compound, symmetry, case, expt., functional, remark, result
AgAl3As2Se2, P-4m2, -, -, r2SCAN with spin–orbit coupling, -, intrinsic electrical conductivity divided by the relaxation time at 900 K 0.00033 ×10¹⁸ per Ω m s
Sm2Zn17, R-3m, -, -, r2SCAN, -, Sm 5d electron count per atom (filled states) 3.3; occupied Sm 5d band center relative to the Fermi level -2.10 eV; Zn 3d electron count per atom (filled states) 10; occupied Zn 3d band center relative to the Fermi level -7.74 eV
Sc2CF2, R-3m, absolute temperature 300 K, -, r2SCAN+rVV10, -, phonon frequency at which cumulative κ_lat reaches 50% of the total 116 cm^-1; phonon frequency at which cumulative κ_lat reaches 90% of the total 238 cm^-1
MgGeF4, Amm2, -, -, HSE06, -, calculated E_g 5.1 eV
VWSe2S2, P-6m2, absolute temperature 300 K, -, r2SCAN+rVV10, -, median speed of the phonons responsible for heat conduction along the easiest heat-flow direction 2.4 km s⁻¹; median relaxation time of heat-carrying phonons along the highest-κ direction 47 ps
AuInTe2, R-3m, -, -, r2SCAN+rVV10, -, ΔH_f -0.2 eV/atom
ordered HgS0.2Se0.8, R3m, -, -, PET-OMAD-S (machine-learned potential), without LO-TO splitting, highest-frequency Γ mode without LO–TO splitting 246 cm^-1
C8H8HgN4S2, Fdd2, -, -, r2SCAN+rVV10, -, Pugh's ductility index (B/G) 3.01; longitudinal sound velocity 2.96 km s⁻¹; transverse sound velocity 1.42 km s⁻¹; mean sound speed 1.60 km s⁻¹; Debye temperature (Θ_D) 208 K; minimal lattice thermal conductivity (k_min) 0.62 W/m·K
Mg3MnCo2, Fd-3m, -, -, r2SCAN, -, shear modulus 45.2 GPa; Young's modulus (Y) 108 GPa; Poisson's ratio σ 0.19; theoretical density 4.27 g/cm^3; bulk modulus B 58.1 GPa; elastic anisotropy (universal index) 0.03
Y2Zn16In, R3m, -, -, r2SCAN, -, real part ε_1 of the complex permittivity for 633 nm light 2.3; ε″(633 nm) 34
Cs3TmY2Te6, C2/m, -, -, r2SCAN+rVV10, -, CBM effective mass 0.46 m_0
alpha-FeSi2, -, "(101) surface, film thickness 9.5 Å", "FeSi2 (Cmce): work function = 4.7 eV (film, ultraviolet photoelectron spectroscopy)", SG4, -, E_vac − E_F 4.5 eV
SbB2O4F, P3_2, holes, -, r2SCAN with spin–orbit coupling, -, maximum power factor per unit relaxation time (PF/τ) at room temperature 12 ×10¹⁰ W/(m K² s); maximum power factor per unit relaxation time (PF/τ) at 600 K 22 ×10¹⁰ W/(m K² s); maximum power factor per unit relaxation time (PF/τ) at 900 K 27 ×10¹⁰ W/(m K² s)
Bi2WO4(TeO3)2, C2/c, "interstitial H, in the growth that favours it most", -, r2SCAN+rVV10 with HSE06 band edges, further charges may be stable, "defect formation energy ΔH_D,q (q = +1, E_F = E_V) -1.50 eV; defect formation energy ΔH_D,q (q = -1, E_F = E_V) 4.77 eV"
NiAu3Bi8, R-3, -, -, r2SCAN+rVV10, -, EFG V_zz (Ni) -1.54 ×10²¹ V/m²; Ni-site field-gradient asymmetry parameter 0.00; absolute value of the nuclear quadrupole coupling constant of nickel 6.02 MHz; frequency of the uppermost Ni NQR line 3.01 MHz
Ba2SrO3, Cmcm, -, -, r2SCAN+D3(BJ)+SOC, -, volume per atom 19 Å³/atom
CaO (100) (Fm-3m) with a WSe2 (0001) (P6_3/mmc) overlayer, -, -, -, r2SCAN+rVV10, -, interface separation energy 0.389 J/m²; shortest distance across the interface 3.22 Å; interfacial dipole 0.258 eV
ZnGa2O4 spinel, -, element: Ga, -, an NMR calculation (GIPAW in PBEsol), -, max. ⁷¹Ga CSA span (Ω) 69 ppm
HfFeSi3, C222_1, -, -, r2SCAN, -, largest atomic magnetic moment 0.59 Bohr magnetons; μ_0M 0.00 T; modulus of the electron spin polarization P(E_F) 0.00 %; magnetic energy difference ΔE = E_other − E_FM (lowest-energy other order) -5 meV per magnetic atom
In2PbC, P6_3/mmc, -, -, HSE06, -, ΔH_f 0.7 eV/atom
Nb2WMo3, Cmmm, "(010) surface, 20.2 Å film", -, HSE06, doubtful: it includes the strain energy of another functional's geometry, surface energy 3.2 J/m²
ZnTlF6, P-1, -, -, HSE06+D3(BJ), -, calculated E_g 0.0 eV
Fe5Al3, Im-3m, (100) surface, -, r2SCAN, -, surface energy 2.0 J/m²
Zr5C4N, R-3m, -, -, r2SCAN, -, vibrational contribution to the free energy at 50 K 68 meV atom⁻¹; vibrational contribution to the free energy at 100 K 67 meV atom⁻¹; vibrational contribution to the free energy at 200 K 60 meV atom⁻¹; vibrational contribution to the free energy at 298 K 46 meV atom⁻¹; vibrational contribution to the free energy at 600 K -34 meV atom⁻¹; vibrational contribution to the free energy at 1000 K -194 meV atom⁻¹